Calculated properties

Calculations on NiPS3 (space group C2/m) (+1% biaxial strain in (001), no Poisson relaxation) with rev-vdW-DF2 yield a hole effective mass mh* harmonically averaged over directions of 0.791 m_0, a largest on-site spin moment of 1.050 Bohr magnetons, a strain energy of 1.826 meV atom⁻¹ and a mean in-plane stress (negative in compression) of 1.770 GPa. Experiment gives unstrained NiPS3 (monoclinic layered honeycomb, C2/m) an ordered moment of 1.05 μB (for Ni, quoted from earlier experiment).